Computed values

According to an estimate of Ce³⁺'s light (PBEsol ΔSCF and a learned potential's force constants), CaGe₄O₉ (C2) has a Ce(III) luminescence Stokes shift (est.) of 0.31 eV and an estimated bandwidth of each component of the Ce³⁺ emission doublet at 300 K of 236 meV.
At the an estimate of Ce³⁺'s light (r²SCAN+U ΔSCF and a learned potential's force constants) level, strontium hafnate (SrHfO₃) (R3̄) shows a Ce(III) luminescence Stokes shift (est.) of 0.33 eV and an estimated bandwidth of each component of the Ce³⁺ emission doublet at 300 K of 236 meV.